We ran r2SCAN+rVV10 on Na3DyBr6 (space group R3) and found that its volume per atom is 29.9 Å³/atom. When Nb5GaSb2 (space group I4/mcm) is calculated with r2SCAN, the volume per atom is 18.3 Å³/atom. When NaYbS2 (space group R-3m) is calculated with PBEsol, the volume per atom is 21.5 Å³/atom. In the lab, it shows a volume of 22.07 Å³/atom (diffraction). When TmCu2Ge2 (space group I4/mmm) is calculated with r2SCAN, the volume per atom is 16.3 Å³/atom. Experiment gives it a volume of 16.46 Å³/atom (diffraction).